Within r²SCAN+D4, NiAs-type ZrTe is found to have a density of 7.60 g/cm³, an energy above competing phases of 82 meV/atom and a states at Fermi level of 0.37 per eV per atom.

Within LDA, ZnSe (#181) (remark: without LO-TO splitting) is found to have a highest zone-center phonon of 249 cm⁻¹. Experimentally, ZnSe (zinc blende, F-43m) has a highest zone-centre phonon of 205 cm⁻¹ (powder, 300 K, Raman scattering).

CsCl-type TaMo was studied in GGA-PBEsol, where its formation energy equals -0.19 eV per atom.

Within r²SCAN, Cu₃Ni₄O₇ (#146) is found to have a density of 6.96 g/cm³, an energy above competing phases of 93 meV/atom and a cohesive energy of 4.49 eV/atom.

HfMoCO (#156) was studied in GGA-PBEsol, where its density equals 11.24 g/cm³, its mean distance to the nearest neighbour equals 2.210 Å, its lattice constant a equals 2.959 Å, its lattice constant c equals 5.895 Å and its mean distance from the O site to its 6 nearest neighbours equals 2.285 Å.

Within GGA-PBE, Pb2ZrTiO6 (Amm2) is found to have a volume of 14.3 Å³ per atom.

Within rev-vdW-DF2, Cs2Ta3I9 (C2/m) is found to have a magnetic moment of 0.00 μB per atom.

Within r²SCAN+rVV10, BaSi₂Se₅ (#227) is found to have a calculated band gap of 2.29 eV.

Hf₂In₅ (#127) was studied in r²SCAN, from the Fermi surface, where its mean plasma frequency equals 3.35 eV.

BaMnPF (P4/nmm) was studied in r²SCAN+rVV10, where its magnetic moment equals 0.00 μB per atom.

LaBiNb₂O₈ (#5) was studied in r²SCAN+rVV10, where its density equals 6.85 g/cm³, its energy above competing phases equals 7 meV/atom and its cohesive energy equals 6.50 eV/atom.

Within GGA-PBEsol, GaAs (under 4 GPa) is found to have an elastic constant C44 of 58.35 GPa, a Poisson's ratio (Hill average) of 0.280, a longitudinal speed of sound in a polycrystal of 5.128 km/s, a transverse speed of sound in a polycrystal of 2.835 km/s and an elastic Debye temperature of 337.9 K. Experiment gives GaAs (F-43m) at ambient pressure a longitudinal speed of sound of 5.24 km/s, a transverse speed of sound of 3.35 km/s (single crystal, 300 K, piezoelectrically active shear mode) and a Debye temperature of 360 K (effective value at 300 K). Experiment gives GaAs (cubic, F-43m) at ambient pressure a C44 of 59 GPa (single crystal, 298 K, adiabatic). Experiment gives GaAs (sphalerite, F-43m) at ambient pressure a Poisson's ratio of 0.29.

RbAlSe₂ (#15) was studied in r²SCAN+rVV10, where its lowest optical vibration equals 26 cm⁻¹, its highest vibration at Γ, with the longitudinal shift equals 446 cm⁻¹ and its total width of the hyperbolic ranges equals 122 cm⁻¹.

Within r²SCAN, Tl2AgCuS2 (P21/c) is found to have a density of 6.85 g/cm³, an energy above competing phases of 45 meV/atom and a cohesive energy of 3.09 eV/atom.

Within r²SCAN+rVV10, Li₃AlF₆ (#166) is found to have a density of 2.25 g/cm³ and a cohesive energy of 4.83 eV/atom.

B3 AgCl was studied in GFN1-xTB (tight binding), where its volume equals 27.7 Å³ per atom. When AgCl (Fm-3m) is measured, the volume is 21.33 Å³/atom (diffraction).

Within Quantum ESPRESSO (PBE, charged gate), H|Si5|Cl at −0.2% strain with 18×10¹² holes per cm² is found to have a gate voltage of -1.53 V and a capacitance-equivalent thickness of 1.79 nm.

Within GGA-PBEsol, layered LiRhO₂ (#166) is found to have an elastic constant C33 of 163.9 GPa, an elastic constant C44 of 35.37 GPa, a Poisson's ratio (Hill average) of 0.328, a longitudinal speed of sound in a polycrystal of 5.630 km/s, a transverse speed of sound in a polycrystal of 2.849 km/s and an elastic Debye temperature of 452.0 K.

Within GGA-PBE, NaFeF4 (P-3) is found to have a volume of 13.3 Å³ per atom. Experiment gives NaFeF4 (P21/c) a volume of 12.99 Å³/atom (diffraction).

zircon-type LuPO4 (I41/amd) was studied in PET-OMAD-S (machine-learned potential), where its bulk modulus equals 116 GPa. When it is measured, the bulk modulus is 169.3 GPa (Hill average of elastic constants measured by Brillouin scattering).

Within GGA-PBEsol, Ta₂Re₃ (#166) is found to have a phonon-limited resistivity at 300 K of 13.6 μΩ cm.

Within HSE, SnO (#185) is found to have a calculated band gap of 1.22 eV. Experimentally, SnO (P4/nmm) has a band gap of 0.7 eV.

bcc V (+0.5% strain applied along the [001] axis) was studied in GGA-PBE, where its volume equals 13.5 Å³ per atom. Measurements on unstrained V (Im-3m) find a volume of 13.85 Å³/atom (300 K, diffraction).

Within HSE, LiTmO₂ (#141) (remark: 4f levels left out) is found to have a calculated least direct gap of 6.05 eV.

Within r²SCAN+rVV10, PbZrSn₅F₁₆ (#9) is found to have a formation energy of -2.79 eV per atom.

AgRhO2 (R-3m) was studied in SCAN, where its formation energy equals -0.67 eV per atom.

a solid solution of 47 mol% GaAs in InAs, Zn-doped at a level of 10^18.5 cm⁻³, grown under hydrogen (10^−1 bar, 850 °C, anion share 0.2) and thermally annealed at 400 °C was studied in VASP (PBEsol) (remark: in holes, at the solubility limit), where its log10 of the doping limit per cm³ equals 20.46.

Within MS2, AlB₃N₄ (#215) is found to have a hole mass (harmonic mean over directions) of 0.653 m_e.

T2-MgAl₂C₂ (biaxially strained by +1.6% in the (112̄0) plane) was studied in GGA-PBEsol, where its strain normal to the (11-20) plane equals -0.630 %.

Within MACE-MPA-0 (machine-learned potential), calcite (CaCO₃) is found to have a formation energy of -2.46 eV per atom. In experiments on CaCO3 (R-3c), the formation enthalpy is -1206.9 kJ/mol, or -2.5017 eV/atom (calcite).

Within GLLB-SC, rock-salt SrO (biaxially strained by +0.5% in the (111) plane) (remark: doubtful) is found to have a hole mass (harmonic mean over directions) of 1.177 m_e.

Within HSE, ordered NI₀.₅Br₀.₅O₃ (#1) is found to have a calculated least direct gap of 2.98 eV.